Experimentally, As2Se3 (P21/c) has a volume of 25.93 Å³/atom (diffraction). When As2Se3 (P-3m1, trigonal) is calculated with r²SCAN+rVV10, the volume per atom is 23 A^3/atom.